{"formula": "Y4AgAl", "sg": "P4/mmm", "xc": "r2SCAN meta-GGA", "formation enthalpy [eV atom⁻¹]": -0.24}
{"formula": "triclinic Pr₂MoB₂O₉", "sg": "P1̄, #2", "case": "zirconium substituting for praseodymium (Zr_{Pr}), 2i Wyckoff site with reduced coordinates (0.34, 0.29, 0.95)", "xc": "r2SCAN with HSE06 band edges", "remark": "further charges may be stable; 4f levels left out", "donor level (+/0) above E_v [eV]": 3.32, "donor level (+/0) below E_c [eV]": 1.42}
{"formula": "double perovskite Ba₂YOsO₆", "case": "hafnium substituting for yttrium (Hf_{Y}), 1 in every 4 substituted", "xc": "HSE06 hybrid DFT", "remark": "not the ground state; doubtful", "calculated largest energy gap near the Fermi level [eV]": 0.356, "net μ_spin per cell [μB]": 1}
{"formula": "Cr2As", "sg": "P4/nmm", "xc": "DFT (PBEsol)", "remark": "doubtful", "cell volume per atom [Å³/atom]": 12.7, "measured": "volume 13.64 Å³/atom (diffraction)"}
{"formula": "hexagonal Nb₄AuC₃", "sg": "P6₃/mmc, #194", "xc": "r2SCAN meta-GGA", "mean atoms-in-molecules (AIM) charge on Nb [e]": 1.64, "mean atoms-in-molecules (AIM) charge on Au [e]": -0.98, "mean atoms-in-molecules (AIM) charge on C [e]": -1.86}
{"formula": "trigonal SrGaGeH", "sg": "P3m1, #156", "case": "calculated at 600 K", "xc": "r2SCAN meta-GGA", "median phonon group velocity (heat-carrying modes) [km s⁻¹]": 2.3}
{"formula": "orthorhombic ordered AlAs₀.₂₅Sb₀.₇₅", "sg": "Pmm2, #25", "xc": "HISS", "calculated min. direct gap [eV]": 1.710}
{"formula": "chalcopyrite CuGaSe₂", "xc": "optB88-vdW", "remark": "without LO-TO splitting", "highest Γ-point phonon frequency [1/cm]": 235, "measured": "highest zone-centre phonon 273 cm⁻¹ (chalcopyrite, single crystal, E mode, Raman)"}